compound, symmetry, theory, volume [Å³/atom], measured
cubic yttrium sesquioxide, Ia-3, PBE, 15.1, "volume 14.90 Å³/atom (295 K, diffraction)"